DFT results

| Formula | Space group | Case | Method | Remark | Result | experiment |
|---|---|---|---|---|---|---|
| indium lithium oxide (InLiO) | P4/mmm | -0.75% biaxial strain in the (001) plane | DFT (PBEsol) | without LO-TO splitting | highest-frequency Γ mode without LO–TO splitting 371 cm^-1 | - |
| Na2Ni4Zn2O7 | P42nm | - | PBE+U | - | volume 11.9 Å³/atom | - |
| alpha-quartz silicon dioxide | P3_121 | +2.4% uniaxial strain along [0001] | DFT (PBEsol) | - | volume 13.2 Å³/atom | unstrained SiO2 (P3221): volume = 12.58 Å³/atom (298 K, diffraction) |
| half-Heusler TiNiGe | F-43m | - | DFT (PBEsol) | - | volume 14.6 Å³/atom | - |
| mercury gallium selenide (HgGa2Se2) | P-6m2 | - | r2SCAN+rVV10 | - | calculated density 6.29 g/cm³; energy relative to competing phases 43 meV atom⁻¹; cohesion energy 2.94 eV/atom | - |
| Ca2ThBr6 | P3m1 | - | HSE06 hybrid DFT | - | theoretical direct band gap 1.34 eV | - |
| zinc germanium nitride | P-42c | - | r2SCAN meta-GGA | - | calculated density 6.08 g/cm³; energy relative to competing phases 31 meV atom⁻¹; cohesion energy 4.01 eV/atom | - |
| europium nickel germanide (EuNi2Ge2) | I4/mmm | - | r2SCAN meta-GGA | - | magnetic moment 0.00 μB per atom | - |
| hafnium tin sulfide (HfSnS4) | P-3m1 | at 2 GPa | PBE+D3(BJ) | - | low-frequency dielectric constant 22.4 | - |
| barium magnesium aluminum iodide (BaMgAlI7) | P1 | - | r2SCAN+rVV10 | - | E_f -1.23 eV/atom | - |
| TmAgPb intermetallic | P-62m | - | HSE06 hybrid DFT | 4f levels left out | theoretical band gap 0.00 eV | - |
| B2 YZn | Pm-3m | - | r2SCAN meta-GGA | - | dimensionless electron–phonon coupling λ_el-ph 0.568; electron mean free path λ (300 K) 3.081 nm | - |
| lithium thallium chloride (Li3TlCl6) | P-31c | - | r2SCAN+rVV10 | - | E_f -1.63 eV/atom | - |
| TiP-type HfAs | P6_3/mmc | - | r2SCAN meta-GGA | - | calculated density 10.65 g/cm³; energy relative to competing phases -192 meV atom⁻¹; cohesion energy 5.77 eV/atom; total DOS at the Fermi energy 0.29 per eV per atom | - |
| vanadium molybdenum nitride (VMo3N4) | P-6m2 | - | PET-OMAD-S (machine-learned potential) | - | compression modulus 331 GPa | - |
| mercury in a 900 nm film of Ga19In17N36 with a doping density of 1×10^17 cm^-3 | - | - | VASP (PBE+U) | - | defect level (VBM = 0) 0.7167 eV; voltage under open-circuit conditions 1.36 V | - |
| K3CrF6 | Fm-3m | - | r2SCAN+U | - | calculated density 2.84 g/cm³ | - |
| gold | Fm-3m | -2% biaxial strain in the (001) plane | DFT (PBEsol) | - | resistivity–mean free path product in the basal plane 8.406 10⁻¹⁶ Ω m²; ρ_0λ along c 8.187 10⁻¹⁶ Ω m²; average in-plane normal stress (+ tensile, − compressive) -2.402 GPa | - |
| Be3ZnO4 | Amm2 | Cl substituting for O (next to 4 Be), 1 in 16 | DFT (PBE) | - | energy of substitution 5.08 eV | - |
| strontium gallium tantalate | I4/m | - | HSE06 hybrid DFT | - | volume 12.2 Å³/atom | volume = 12.27 Å³/atom (298 K, diffraction) |
| Cs2Te2 | Pbam | - | r2SCAN+rVV10 | - | Fröhlich electron–LO-phonon coupling constant α for the conduction band 2.98; electron Fröhlich polaron binding energy E_pol 33.3 meV; average LO phonon energy 11 meV; static dielectric constant used in the polaron calculation 8.0 | - |
| cubic aluminum arsenide | - | -1% uniaxial strain along [001] | PBE0 | - | theoretical minimum direct band gap 3.522 eV | unstrained AlAs (cubic, F-43m): smallest direct gap = 2.95 eV |
| uranium oxide (U5O13) | Pbcm | - | r2SCAN+U | - | compression modulus 146 GPa | - |
| barium tantalum tungsten oxide (Ba2TaWO6) | Fm-3m | - | r2SCAN meta-GGA | - | magnetization 0.00 T; modulus of the electron spin polarization P(E_F) 0.0 % | - |
| Br3 Ca2 Cl3 Na2 | R3 | - | r2SCAN, at 0 K, by one route | - | spontaneous electric polarisation (P_s) 18.0 μC/cm² | - |
| cubic boron phosphide | - | +2.25% shear strain between [110] and [001] | GFN1-xTB (tight binding) | - | directional harmonic mean hole mass ⟨1/m_h*⟩⁻¹ 0.237 m₀; total energy per atom referenced to zero strain 2.997 meV atom⁻¹; σ_shear 3.574 GPa | - |
| cubic double perovskite lanthanum cobalt manganite | Fm-3m | - | DFT (PBE) | - | volume 11.6 Å³/atom | - |
| zinc gallium aluminum oxide (Zn6GaAl3O12) | Cm | -1% uniaxial strain along [001] | DFT (PBE) | - | longest Al bond length in the first coordination shell 2.054 Å; mean ε_trans 0.368 % | - |
| cesium gold oxide (Cs3AuO2) | P4_2/mnm | - | r2SCAN+rVV10 | - | calculated density 6.19 g/cm³; energy relative to competing phases 13 meV atom⁻¹; cohesion energy 3.14 eV/atom | - |
| alpha′-Ag3In | - | - | DFT (PBEsol) | - | compression modulus 104 GPa | - |
| cubic perovskite cesium germanium tribromide | - | temperature: 300 | self-consistent phonons (a learned potential corrected by r2SCAN, on DFT's structure as the potential relaxed it when warm) | - | minimum static SCPH frequency in the supercell at 300 K with a machine-learned potential corrected to r2SCAN -30 cm^-1; lowest cell-doubling ω_static (SCPH, 300 K, r2SCAN-corrected MLP) -23 cm^-1; static frequency of the lowest Γ-point optical phonon at 300 K from SCPH with an r2SCAN-corrected potential -30 cm^-1; lowest optical ω_static(Γ), if polar (SCPH, 300 K, r2SCAN-corrected MLP) -30 cm^-1; SCPH anharmonicity score at 300 K for the structure relaxed by an r2SCAN-corrected machine-learned interatomic potential 0.92 | - |
| strontium orthoarsenate | R-3m | - | r2SCAN meta-GGA | - | largest principal effective mass of holes 5.34 m₀; separation ΔE between the top valence band and the next lower band at the hole band edge 0.00 eV; minimum energy separation to the next conduction band for states near the CBM 1.10 eV; smallest energy separation to the next band among states near the valence band maximum 0.00 eV | - |